Computed values

## NiSb2Te5 [I4/mmm]
r²SCAN+rVV10 results
E_f: 0.05 eV/atom

## NaNbO3 [P4mm]
r²SCAN results
E_f: -2.72 eV/atom
measured: NaNbO3 (orthorhombic perovskite, Pbcm): formation enthalpy = -1299 kJ/mol (powder, 298 K, oxide melt solution calorimetry with thermochemical cycle)

## MgZr3C [Pm-3m]
r²SCAN results
E_f: -0.41 eV/atom

## TaAsP [P4/nmm]
PET-OMat-S (machine-learned potential) results
E_f: -0.43 eV/atom

## BaEu7Er8Te16 [R-3m]
r²SCAN+rVV10 results
E_f: -1.73 eV/atom

## LaPtGa3 [I-4m2]
r²SCAN results
E_f: -0.83 eV/atom

## Cs2LiCrI6 [P-3m1]
r²SCAN+U+rVV10 results
E_f: -1.25 eV/atom

## Ti2MoC3 [Pnma]
PET-OMat-S (machine-learned potential) results
E_f: -0.63 eV/atom

## SrPtSb [P63/mmc]
rVV10 results
remark: doubtful: it includes the strain energy of another functional's geometry
E_f: -0.89 eV/atom

## Sr2PuZrN4 [P2/m]
r²SCAN results
E_f: -1.43 eV/atom

## PdNiIn2 [Fm-3m]
PBEsol results
E_f: -0.30 eV/atom

## K4TlNp3Se8 [R-3m]
r²SCAN+rVV10 results
E_f: -1.55 eV/atom